Task: estimate the r2SCAN+rVV10 result for Y3In3TiTe8 (space group R-3m).
Answer: highest lattice vibrational frequency 222 cm-1, phonon band centre 100 cm-1, ΘD from the first moment of the phonon DOS 193 K, width of the largest phonon bandgap 7 cm-1, phonon zero-point energy EZP 18.7 meV/atom and mass-specific isochoric heat capacity at 298 K 0.218 J/(g K)

Q: What does r2SCAN give for a small electron polaron in tetragonal Cu2CdGeSe4 (remark: no self-trapped carrier was found)?
A: The polaron stabilization energy is 0.00 eV.

Task: estimate the HSE06 with spin–orbit coupling result for Sr2ZnZrS5 (space group Cmc21).
Answer: S (undoped, 900 K) -451 uV/K

Task: estimate the r2SCAN, for the best-conducting or the mean polarisation result for Li2B (space group Cmcm).
Answer: Epl of the lowest plasmon mode (best-conducting or average polarization) 7.50 eV

Q: What does r2SCAN give for Yb2MoN4 (space group P21212)?
A: The maximum local magnetic moment is 0.84 Bohr magnetons, the saturation magnetisation μ_0M_s is 0.00 T and the energy of the lowest non-ferromagnetic order relative to the ferromagnetic state is -7 meV per magnetic atom.

Q: What does r2SCAN give for YFe2Si2 (space group I4/mmm)?
A: The g(EF) is 0.27 per eV per atom.

Task: estimate the r2SCAN result for BaCa2Al2Ge2 (space group Immm).
Answer: main component Vzz of the EFG tensor at Ge -2.21 ×10²¹ V/m², EFG asymmetry parameter η at the Ge site 0.73, magnitude of the Ge quadrupole coupling constant 10.5 MHz and highest zero-field quadrupole resonance frequency of the Ge nuclei 1.67 MHz

Task: estimate the r2SCAN result for Ta5FeRu4 (space group P4/mmm).
Answer: plasma energy ħω_p 3.99 eV, rms band velocity at the Fermi level 4.02 ×10⁵ m/s, electrical resistivity times electron MFP 14.5 ×10⁻¹⁶ Ω m², plasma frequency along the direction where it is lowest 2.69 eV, ωp,max 4.50 eV and best-axis ρλ 11.5 ×10⁻¹⁶ Ω m²

Task: estimate the PBE0 result for GaV4S8 (space group F-43m).
Answer: calculated VBM–CBM gap 1.72 eV
In the lab, GaV4S8 (F-43m) shows a band gap of 0.26 eV (cubic lacunar spinel, single crystal, 300 K, infrared reflectivity).

Q: What does r2SCAN+rVV10 give for C10H6O2S2 (space group P21/c)?
A: The average partial charge on carbon by Bader partitioning is 0.10 e, the average partial charge on hydrogen by Bader partitioning is 0.11 e, the average partial charge on oxygen by Bader partitioning is -1.17 e and the average partial charge on sulfur by Bader partitioning is 0.35 e.

Task: estimate the r2SCAN result for migration of the silver interstitial in bulk 2H-WSe2 (singly positive).
Answer: migration barrier within the (0 0 1) plane 0.60 eV

Task: estimate the r2SCAN result for BaLaCuS2Se (space group Cmcm) (+3% biaxial strain parallel to (100)).
Answer: strain-induced change in total energy 11.77 meV/atom and mean in-plane stress σ∥ (positive = tensile) 2.318 GPa